According to HSE06, Rb$_3$Mo$_2$N$_5$ (R-3c) has a calculated bandgap energy of 2.00 eV.

When Cs2Hg6S7 (P42nm) is measured, the band gap is 1.65 eV. According to RPBE, Cs$_2$Hg$_6$S$_7$ (P4$_2$nm) has a calculated bandgap energy of 0.58 eV.

At the HSE06 level, FrReF$_6$ (R-3m) shows a calculated bandgap energy of 1.89 eV.

At the HSE06 with spin-orbit coupling level, CuIn2AsSe2 (I-4m2) shows a calculated bandgap energy of 0.44 eV.

At the HSE06 with spin-orbit coupling level, covellite CuS (P6$_3$/mmc) (geometry: r2SCAN) shows a calculated bandgap energy of 0.00 eV.

Experiment gives ZrW2O8 (P213) a band gap of 4.0 eV. According to rev-vdW-DF2, ZrW$_2$O$_8$ (P-3m1) has a calculated bandgap energy of 3.44 eV.

When CaSiN2 (Pbca) is measured, the optical gap is 4.16 eV (orthorhombic, powder, diffuse reflection spectrum). At the HSE06 level, CaSiN2 (Pbca) (on the r2SCAN structure) shows a calculated bandgap energy of 4.76 eV.

According to r²SCAN, CdCr$_4$Se$_8$ (F-43m) has a calculated bandgap energy of 0.00 eV.

At the r2SCAN-L level, Ag$_2$CdSiSe$_3$Te (Cm) (under 0.5 GPa) shows a calculated bandgap energy of 0.56 eV.

At the HSE06 level, SrLa4N5 (Immm) shows a calculated bandgap energy of 0.00 eV.

At the HSE06 level, Ba$_2$ZnBi$_2$ (Ibam) shows a calculated bandgap energy of 0.55 eV.

At the GW (G0W0@HSE06) level, KBa$_2$SbO$_5$ (Immm) (constrained to the KBa$_2$BiO$_5$ lattice) shows a calculated bandgap energy of 4.39 eV.

According to HSE06, Al$_2$TeO$_6$ (P321) has a calculated bandgap energy of 5.07 eV.

At the r2SCANh level, Cu$_2$InBSe$_4$ (I-4) shows a calculated bandgap energy of 1.66 eV.

At the HSE06+D3 level, montebrasite (LiAl(PO$_4$)(OH)) shows a calculated bandgap energy of 8.15 eV.

According to r²SCAN, LaAg$_3$Al$_2$ (P6/mmm) has a calculated bandgap energy of 0.00 eV.

According to r²SCAN, MgHf2N3 (P63/mmc) has a calculated bandgap energy of 0.00 eV.

According to r²SCAN, MnCoAl$_2$ (I4/mmm) has a calculated bandgap energy of 0.00 eV.

Experiment gives RhAs2 (P21/c) an optical gap of 1.15 eV (powder, 298 K, diffuse reflectance). At the HSE06 level, RhAs$_2$ (P2$_1$/c) shows a calculated bandgap energy of 0.72 eV.

Experimentally, BiO2 (C2/c) has an optical gap of 2.0 eV (at an unstated temperature). At the SCAN0 level, BiO$_2$ (C2/c) shows a calculated bandgap energy of 3.22 eV.

At the HSE06 level, MgV$_2$O$_2$F$_6$ (P1) shows a calculated bandgap energy of 2.84 eV.

At the HSE12 level, VMoSi4 (C2/m) shows a calculated bandgap energy of 0.00 eV.

According to PBE0, InGa$_2$Al$_2$P$_5$ (R3m) has a calculated bandgap energy of 2.59 eV.

At the r2SCAN+rVV10 level, AcP (P6$_3$/mmc) shows a calculated bandgap energy of 0.69 eV.

According to HISS+SOC, Mg$_4$Bi$_2$O (I4/mmm) has a calculated bandgap energy of 0.48 eV.

At the HSE06 level, Fr$_2$PbCl$_4$ (I4/mmm) shows a calculated bandgap energy of 3.31 eV.

At the sX-LDA level, CdHgZn2S4 (Cm) (-0.75% uniaxial strain along [010]) shows a calculated bandgap energy of 1.70 eV.

At the r²SCAN level, Sr$_3$Y$_2$Ge$_3$O$_{12}$ garnet shows a calculated bandgap energy of 3.89 eV.

At the HSE06 level, Ba2SnPbO6 (Fm-3m) shows a calculated bandgap energy of 0.99 eV.

According to HSE06, InMnGaF$_6$ (P312) has a calculated bandgap energy of 4.53 eV.

Experiment gives HfOsAs (C22 (Fe2P type), P-62m) a band gap of 0 eV (a metal, no gap). According to r2SCAN+rVV10, HfOsAs (P31m) has a calculated bandgap energy of 0.00 eV.

According to r²SCAN, Ga$_5$AlN$_4$As$_2$ (P3m1) (constrained to the Ga$_5$AlN$_4$P$_2$ lattice) has a calculated bandgap energy of 0.00 eV.